Computed values

When C2H4NaO6P (P2/c) is calculated with HSE06 hybrid DFT, the calculated bandgap is 6.96 eV.
When RuLaP<sub>2</sub> (P2<sub>1</sub>/m) is calculated with r2SCAN meta-GGA, the ratio of absorption cross-section to particle volume for a small sphere suspended in water at wavelengths of 400 to 700 nm is 15 μm²/μm³ and the ratio of absorption cross-section to particle volume for a small sphere suspended in water at wavelengths of 700 to 1350 nm is 4.8 μm²/μm³.
Measurements on SiBr3 (C2/m) find a volume of 33.76 Å³/atom (173 K, diffraction). When SiBr3 (R-3) is calculated with rev-vdW-DF2 (remark: doubtful: two programs disagree under rev-vdW-DF2), the volume per atom is 32.9 Å³ per atom.
We ran r2SCAN+U on GaMnBi<sub>2</sub>O<sub>6</sub> (P1) and found that its rigidity modulus is 50.4 GPa, its Young's modulus is 130 GPa, its ν is 0.29, its theoretical density is 8.54 g/cm^3, its bulk modulus is 94.1 GPa and its universal anisotropy index A^U is 1.7.
We ran MACE-MPA-0 (machine-learned potential) on GaLa<sub>2</sub>Si (Pmc2<sub>1</sub>) (remark: without LO-TO splitting) and found that its highest Γ-point phonon frequency is 237 cm^-1.
We ran r2SCAN meta-GGA on SnCd<sub>2</sub>GeP<sub>4</sub> (I-4) (temperature: 300, carriers: electrons, doping: 19) and found that its electron mobility μ<sub>e</sub> at 300 K along the second-highest-mobility axis (AMSET) is 2393 cm²/(V s), its fraction of electron scattering due to polar phonons in the pure crystal at 300 K is 94 %, its 1/τ<sub>POP</sub> (electrons, pure crystal, 300 K) is 6.4 per ps, its AMSET carrier mobility at an n-type doping level of 10¹⁹ cm⁻³ and T = 300 K is 909 cm²/(V s), its electrical conductivity at an electron concentration of 10¹⁹ cm⁻³ and 300 K (AMSET) is 1456 S/cm and its n-type PF_max at 300 K (AMSET, best axis) is 10.6 μW/(cm K²).
When MoAl5 (P6322) is calculated with r2SCAN meta-GGA, the calculated bandgap is 0.00 eV.
When Ni<sub>2</sub>ZrSi<sub>2</sub> (I4/mmm) is calculated with r2SCAN meta-GGA, the 11 component of the elastic stiffness tensor in Voigt notation is 282 GPa, the 12 component of the elastic stiffness tensor in Voigt notation is 108 GPa, the 13 component of the elastic stiffness tensor in Voigt notation is 148 GPa, the 33 component of the elastic stiffness tensor in Voigt notation is 293 GPa, the 44 component of the elastic stiffness tensor in Voigt notation is 106 GPa and the 66 component of the elastic stiffness tensor in Voigt notation is 93.4 GPa.
When PdTh2Se4 (Fdd2) is calculated with r2SCAN+rVV10, the ΔE<sub>hull</sub> is 0.0 meV atom⁻¹, the cohesion energy is 5.75 eV/atom, the theoretical density is 8.27 g/cm^3 and the formation enthalpy with spin-orbit coupling is -1.753 eV/atom.
When GaScMgS<sub>4</sub> (Pnma) is calculated with r2SCAN meta-GGA, the 44 component of the elastic stiffness tensor in Voigt notation is 32.0 GPa, the 55 component of the elastic stiffness tensor in Voigt notation is 31.4 GPa and the 66 component of the elastic stiffness tensor in Voigt notation is 27.7 GPa.
When MgZnSe2 (R3m) is calculated with r2SCAN+rVV10, the one-dimensional rms displacement of Mg atoms at 0 K is 0.060 Å, the one-dimensional rms displacement of Zn atoms at 0 K is 0.050 Å and the one-dimensional rms displacement of Se atoms at 0 K is 0.045 Å.
We ran r2SCAN+rVV10 on NdAlO<sub>3</sub>(10-14)/cubic CdSe(110) and found that its interfacial work of separation is 0.78 J/m², its shortest film–substrate distance is 2.22 Å and its interfacial dipole is -0.26 eV.